Calculated properties

an estimate of Ce³⁺'s light (r2SCAN+U ΔSCF and a learned potential's force constants) run on Li4Ba2CaSi2N6 in C2/m finished: estimated Ce³⁺ Stokes shift = 0.28 eV, estimated FWHM of each of the two Ce³⁺ emission bands at 300 K = 221 meV
an estimate of Ce³⁺'s light (r2SCAN+U ΔSCF and a learned potential's force constants) run on triclinic Cs₁₆F₄₂H₄La₈ORb₈ in No. 1, site: La1 finished: estimated Ce³⁺ Stokes shift = 0.36 eV, estimated FWHM of each of the two Ce³⁺ emission bands at 300 K = 336 meV
an estimate of Ce³⁺'s light (PBEsol ΔSCF and a learned potential's force constants) run on monoclinic GdI₄Na in No. 10 finished: estimated Ce³⁺ Stokes shift = 0.22 eV, estimated FWHM of each of the two Ce³⁺ emission bands at 300 K = 181 meV